First-principles data

When 1T-IrTe₂ is calculated with PBEsol+SOC, the ρ (I ∥ a) at 300 K is 31 μΩ·cm and the resistivity ρc at T = 300 K is 62 μΩ·cm. In the lab, IrTe2 (C2/m) shows a resistivity of 120 μΩ cm (polycrystal, 300 K, PPMS resistivity).
When orthorhombic Y₂ScRuGa₃Ge₂ (Amm2) is calculated with r2SCAN, the ρ (I ∥ a) at 300 K is 48 μΩ·cm, the ρb(300 K) is 110 μΩ·cm and the resistivity ρc at T = 300 K is 84 μΩ·cm.
When hexagonal SrAu₅ (P6/mmm) is calculated with r2SCAN, the ρ (I ∥ a) at 300 K is 26 μΩ·cm and the resistivity ρc at T = 300 K is 8.7 μΩ·cm.
When tetragonal Zr₂Si (I4/mcm) is calculated with r2SCAN, the ρ (I ∥ a) at 300 K is 31 μΩ·cm and the resistivity ρc at T = 300 K is 12 μΩ·cm. Experiment gives it a resistivity of 49.4 μΩ cm (tetragonal).
We ran r2SCAN on orthorhombic BaPdSb₂ (Cmcm) and found that its ρ (I ∥ a) at 300 K is 31 μΩ·cm, its ρb(300 K) is 100 μΩ·cm and its resistivity ρc at T = 300 K is 24 μΩ·cm.
When Zr5CSb3 (P63/mcm) is calculated with PBEsol+SOC, the ρ (I ∥ a) at 300 K is 210 μΩ·cm and the resistivity ρc at T = 300 K is 86 μΩ·cm.
When Ta3C2 (R-3m) is calculated with PBEsol+SOC, the ρ (I ∥ a) at 300 K is 19 μΩ·cm and the resistivity ρc at T = 300 K is 9.3 μΩ·cm.
We ran r2SCAN on tetragonal Mg₅PdAg₄ (P4/mmm) and found that its ρ (I ∥ a) at 300 K is 4.3 μΩ·cm and its resistivity ρc at T = 300 K is 5.0 μΩ·cm.
We ran r2SCAN on hexagonal PaPt₃ (P6₃/mmc) and found that its ρ (I ∥ a) at 300 K is 24 μΩ·cm and its resistivity ρc at T = 300 K is 33 μΩ·cm.
When tetragonal Cu₂As (P4/nmm) is calculated with r2SCAN, the ρ (I ∥ a) at 300 K is 12 μΩ·cm and the resistivity ρc at T = 300 K is 17 μΩ·cm.
We ran PBEsol on Fe8N (I4/mmm) and found that its ρ (I ∥ a) at 300 K is 34 μΩ·cm and its resistivity ρc at T = 300 K is 25 μΩ·cm. As measured, Fe8N (α''-martensite, bct, I4/mmm) has a resistivity of 30 μΩ cm (film).
We ran r2SCAN on rhombohedral Nb₄GaC₂ (R-3m) and found that its ρ (I ∥ a) at 300 K is 26 μΩ·cm and its resistivity ρc at T = 300 K is 26 μΩ·cm.